DFT results

crystal & space group & case & method & remark & result & experimental value \\
\hline
silicon(IV) oxide & Im-3m & B at the Si position, site fraction 1/8 & TPSS & - & net spin magnetic moment per cell 1 μ_B; highest spin magnetic moment among all atomic sites 0.198 μ_B & - \\
glassy Ti$_{0.7}$Ca$_{0.24}$W$_{0.06}$ & - & - & r2SCAN & a learned potential made the glass; the alloy has partly unmixed; not converged & thermoelectric power at 300 K 1.9 μV/K & - \\
magnesium vanadium oxide (MgV$_2$O$_4$) & Pbcm & - & r²SCAN+U & - & max. atomic-sphere spin moment m$_s$ 1.47 μ_B; relative energy of the lowest-lying non-altermagnetic spin structure (lowest altermagnet taken as zero) -67 meV per magnetic atom & MgV2O4 (tetragonally distorted spinel, I-4m2): ordered moment 0.47 μB (for V, neutron diffraction) \\
In-Zn compound In$_7$Zn$_5$ & Pmm2 & - & HSE06 & doubtful: it includes the strain energy of another functional's geometry & formation energy per atom 0.1 eV per atom & - \\